Computed values

* Br2CsF4RbTe (#119): r2SCAN E_f -2.18 eV/atom
* Na3POS3 (sodium trithiophosphate) (#36): r2SCAN atomic volume 20.2 Å³/atom [experiment: volume 20.36 Å³/atom (diffraction)]
* Au4V (#87): r2SCAN absolute value of the spin moment μS at the V site (SOC included) 2.31 Bohr magnetons
* S3Sr2Yb (#164): r2SCAN+rVV10 distance between the nearest ytterbium and sulfur atoms 2.84 angstrom, distance between the nearest strontium and sulfur atoms 2.97 angstrom
* CuInSTe (#24): HSE06 with spin–orbit coupling intrinsic Seebeck coefficient at 600 K -346 μV K⁻¹, intrinsic Seebeck coefficient at 900 K -243 μV K⁻¹
* O12PbSe4Sn (#2): PBEsol+D3(BJ) (remark: doubtful) electron effective mass 2.11 m_0
* Ba2La4Sb3N2 (I4/mmm): r2SCAN+rVV10 elastic stiffness C11 102 GPa, elastic stiffness C12 52.1 GPa, elastic stiffness C13 25.8 GPa, elastic stiffness C33 87.8 GPa, elastic stiffness C44 19.5 GPa, elastic stiffness C66 47.5 GPa
* AsO7PZn2 (#8): r2SCAN magnitude of the As quadrupole coupling constant 119 MHz, highest As NQR frequency 60.0 MHz, zz component of the P electric-field-gradient tensor in its principal axis system 5.85 ×10²¹ V/m², asymmetry parameter of the electric field gradient at P 0.26